BaMg2 [P63/mmc]
functional: DFT (PBEsol)
lowest optical phonon at the zone centre (negative if imaginary): 49.05 cm⁻¹
mean linear thermal expansion coefficient at 300 K: 23.12 10⁻⁶/K
mean Grüneisen parameter at 300 K: 1.267
heat capacity at constant pressure at 300 K: 76.17 J/(mol K)
entropy at 298.15 K: 126.36 J/(mol K)

xenotime-type lutetium orthoarsenate (LuAsO4)
functional: PET-OMAD-S (machine-learned potential)
lowest optical phonon at the zone centre (negative if imaginary): 95.95 cm⁻¹
mean linear thermal expansion coefficient at 300 K: -0.802 10⁻⁶/K
mean Grüneisen parameter at 300 K: -0.114
heat capacity at constant pressure at 300 K: 114.90 J/(mol K)
entropy at 298.15 K: 133.38 J/(mol K)

SrCu2Se2 [I4/mmm]
functional: DFT (PBEsol)
lowest optical phonon at the zone centre (negative if imaginary): 80.96 cm⁻¹
mean linear thermal expansion coefficient at 300 K: 24.73 10⁻⁶/K
thermal expansion coefficient across the c axis at 300 K: 30.63 10⁻⁶/K
thermal expansion coefficient along the c axis at 300 K: 12.92 10⁻⁶/K
mean Grüneisen parameter at 300 K: 2.399
heat capacity at constant pressure at 300 K: 127.60 J/(mol K)

zircon (ZrSiO4)
functional: PET-OMAD-S (machine-learned potential)
lowest optical phonon at the zone centre (negative if imaginary): 137.0 cm⁻¹
mean linear thermal expansion coefficient at 300 K: 2.797 10⁻⁶/K
mean Grüneisen parameter at 300 K: 0.681
heat capacity at constant pressure at 300 K: 101.46 J/(mol K)
entropy at 298.15 K: 87.00 J/(mol K)
experiment: linear thermal expansion coefficient 4.5 10⁻⁶/K (zircon, 298 to 1273 K, mean), Grüneisen parameter 0.99 (zircon, from thermal expansion, bulk modulus and specific heat, from elastic constants), heat capacity 98.8 J/(mol K) (zircon, 298 K), standard entropy 84 J/(mol K) (zircon, 298 K)

Cd3ZnS4 [P-4m2]
functional: PET-OMAD-S (machine-learned potential)
lowest optical phonon at the zone centre (negative if imaginary): 45.88 cm⁻¹
mean linear thermal expansion coefficient at 300 K: 4.993 10⁻⁶/K
mean Grüneisen parameter at 300 K: 0.581
heat capacity at constant pressure at 300 K: 184.72 J/(mol K)
entropy at 298.15 K: 277.68 J/(mol K)

chalcopyrite AgGaSe2 [I-42d]
functional: PET-OMAD-S (machine-learned potential)
lowest optical phonon at the zone centre (negative if imaginary): 22.87 cm⁻¹
mean linear thermal expansion coefficient at 300 K: 7.095 10⁻⁶/K
mean Grüneisen parameter at 300 K: 0.739
heat capacity at constant pressure at 300 K: 95.80 J/(mol K)
entropy at 298.15 K: 164.96 J/(mol K)
experiment: linear thermal expansion coefficient 7.1 10⁻⁶/K (300 K), standard entropy 159.6 J/(mol K) (298 K, EMF)

In2AlAs3 [P-3m1]
functional: DFT (PBEsol)
lowest optical phonon at the zone centre (negative if imaginary): 49.85 cm⁻¹
mean linear thermal expansion coefficient at 300 K: 18.20 10⁻⁶/K
mean Grüneisen parameter at 300 K: 2.155
heat capacity at constant pressure at 300 K: 152.22 J/(mol K)
entropy at 298.15 K: 249.12 J/(mol K)

Cu3Au-type TiZn3
functional: DFT (PBEsol)
lowest optical phonon at the zone centre (negative if imaginary): 141.5 cm⁻¹
mean linear thermal expansion coefficient at 300 K: 14.01 10⁻⁶/K
mean Grüneisen parameter at 300 K: 1.734
heat capacity at constant pressure at 300 K: 98.36 J/(mol K)
entropy at 298.15 K: 133.76 J/(mol K)

KSnP [P63mc]
functional: PET-OMAD-S (machine-learned potential)
lowest optical phonon at the zone centre (negative if imaginary): 39.96 cm⁻¹
mean linear thermal expansion coefficient at 300 K: 6.212 10⁻⁶/K
thermal expansion coefficient across the c axis at 300 K: 28.49 10⁻⁶/K
thermal expansion coefficient along the c axis at 300 K: -38.34 10⁻⁶/K
mean Grüneisen parameter at 300 K: 0.409
heat capacity at constant pressure at 300 K: 70.92 J/(mol K)

wurtzite beryllium monoxide (BeO)
functional: DFT (PBEsol)
lowest optical phonon at the zone centre (negative if imaginary): 323.7 cm⁻¹
mean linear thermal expansion coefficient at 300 K: 4.342 10⁻⁶/K
thermal expansion coefficient across the c axis at 300 K: 4.518 10⁻⁶/K
thermal expansion coefficient along the c axis at 300 K: 3.989 10⁻⁶/K
mean Grüneisen parameter at 300 K: 0.910
heat capacity at constant pressure at 300 K: 25.88 J/(mol K)
experiment: linear thermal expansion coefficient 5.5 10⁻⁶/K (polycrystal, 293 K), linear thermal expansion coefficient 7.8 10⁻⁶/K (in the basal plane, 301 to 747 K), linear thermal expansion coefficient 7.3 10⁻⁶/K (along c, 293 to 793 K, X-ray powder diffraction), Grüneisen parameter 1.27, heat capacity 25.76 J/(mol K) (300 K)

defect chalcopyrite cadmium gallium telluride (CdGa2Te4) [I-4]
functional: DFT (PBEsol)
lowest optical phonon at the zone centre (negative if imaginary): 49.45 cm⁻¹
mean linear thermal expansion coefficient at 300 K: 8.465 10⁻⁶/K
mean Grüneisen parameter at 300 K: 0.606
heat capacity at constant pressure at 300 K: 169.61 J/(mol K)
entropy at 298.15 K: 307.93 J/(mol K)

TaMo3 [Cmmm]
functional: PET-OMAD-S (machine-learned potential)
lowest optical phonon at the zone centre (negative if imaginary): 96.38 cm⁻¹
mean linear thermal expansion coefficient at 300 K: 5.338 10⁻⁶/K
mean Grüneisen parameter at 300 K: 1.561
heat capacity at constant pressure at 300 K: 94.40 J/(mol K)
entropy at 298.15 K: 123.00 J/(mol K)

tetragonal palladous oxide (PdO)
functional: DFT (PBE)
lowest optical phonon at the zone centre (negative if imaginary): 150.3 cm⁻¹
mean linear thermal expansion coefficient at 300 K: 6.610 10⁻⁶/K
thermal expansion coefficient across the c axis at 300 K: 6.116 10⁻⁶/K
thermal expansion coefficient along the c axis at 300 K: 7.598 10⁻⁶/K
mean Grüneisen parameter at 300 K: 1.177
heat capacity at constant pressure at 300 K: 39.66 J/(mol K)
experiment: linear thermal expansion coefficient 7.7 10⁻⁶/K (tetragonal, along c, 293 to 1023 K), heat capacity 31.4 J/(mol K) (298 K)

Cd2ZnS3 [Imm2]
functional: DFT (PBEsol)
lowest optical phonon at the zone centre (negative if imaginary): 54.19 cm⁻¹
mean linear thermal expansion coefficient at 300 K: 4.908 10⁻⁶/K
mean Grüneisen parameter at 300 K: 0.588
heat capacity at constant pressure at 300 K: 138.00 J/(mol K)
entropy at 298.15 K: 204.48 J/(mol K)

Ga3P2As [P3m1]
functional: PET-OMAD-S (machine-learned potential)
lowest optical phonon at the zone centre (negative if imaginary): 59.47 cm⁻¹
mean linear thermal expansion coefficient at 300 K: 5.018 10⁻⁶/K
thermal expansion coefficient across the c axis at 300 K: 6.263 10⁻⁶/K
thermal expansion coefficient along the c axis at 300 K: 2.529 10⁻⁶/K
mean Grüneisen parameter at 300 K: 0.621
heat capacity at constant pressure at 300 K: 135.00 J/(mol K)

GaYN2 [P-4m2]
functional: PET-OMAD-S (machine-learned potential)
lowest optical phonon at the zone centre (negative if imaginary): 159.3 cm⁻¹
mean linear thermal expansion coefficient at 300 K: 2.753 10⁻⁶/K
mean Grüneisen parameter at 300 K: 0.499
heat capacity at constant pressure at 300 K: 78.72 J/(mol K)
entropy at 298.15 K: 83.84 J/(mol K)